Calculated properties

wurtzite lithium fluoride
functional: r²SCAN
calculated smallest direct gap: 8.58 eV
experiment: LiF (rock-salt, Fm-3m): band gap = 14.0 eV (approximate)

Sn dopant in Al₃₉Ga₆In₃N₄₈
functional: HSE (32% exact exchange)
excess energy over the unstrained binary constituents: 42 meV per cation

CoMnCaB₆ (space group Imm2)
functional: r²SCAN
density: 4.51 g/cc
decomposition energy (negative if stable): 45 meV atom⁻¹
atomization energy per atom: 5.64 eV per atom
Fermi-level density of states: 0.32 per eV per atom

GaAlCu₂Se₄ (space group I4̄)
functional: GGA-PBEsol
shear sound speed (polycrystalline): 2.400 km/s
Debye temperature derived from elastic moduli: 287.9 K

La₂Si₃N₄O₃ (space group P4̄2₁m), (100) face, 3.9 Å film
functional: r²SCAN
remark: doubtful: it includes the strain energy of another functional's geometry
surface formation energy: 1.73 J m-2

LuLiO₂ (space group P2/m)
functional: HSE
atomic volume: 12.6 Å³ per atom

PtPdCo₆ (space group Fm3̄m), double counting: fixed, kelvin: 600
functional: PBEsol+DMFT at 600 K with a fixed double counting
share of the density of states projected onto magnetic ions at the poorer gap edge in dynamical mean-field theory (0 if there is no gap or a wide band sets it): 0.0 %

SrRuO3 (space group Imma), N substituting for O (5-fold site), 1 in 18
functional: HSE03
total spin moment per cell: 9 μB
largest local magnetic moment (spin contribution): 1.215 μB

AlBe₄BN₂ (space group R3̄m)
functional: GGA-PBE
B_0: 178 GPa

ZrNb (space group P4/mmm)
functional: PBEsol, Reuss's bound at 300 K
Reuss-averaged bulk modulus at 300 K (PBEsol): 117 GPa

face-centered cubic zirconium
functional: GGA-PBEsol
lattice constant a: 4.464 Å
density: 6.811 g/cc
mean nearest-neighbour (NN) spacing: 3.157 Å
experiment: Zr (P63/mmc): density = 6520 kg/m³, or 6.52 g/cm³ (standard conditions)

EuNaAsS₄ (space group Ama2)
functional: GGA-PBE
density: 3.67 g/cc
decomposition energy (negative if stable): 39 meV atom⁻¹
atomization energy per atom: 3.57 eV per atom

SrRa₂F₆ (space group P6̄2m)
functional: HSE
magnetization M: 0.00 μB per atom

HfY₂B₆ (space group R3̄m)
functional: GGA-PBE
enthalpy of formation: -0.69 eV per atom

ordered ZnTe₀.₅Se₀.₅ (space group P4̄m2)
functional: HSE06+D3
calculated bandgap energy: 2.03 eV
experiment: ZnTe0.5Se0.5 (alloy, F-43m): band gap = 2.12 eV

tetragonal strontium acetylide (space group I4/mmm)
functional: GGA-PBEsol
remark: without LO-TO splitting
maximum zone-center phonon frequency (no LO-TO splitting): 1861 cm^-1
experiment: highest zone-centre phonon = 1850 cm⁻¹ (powder)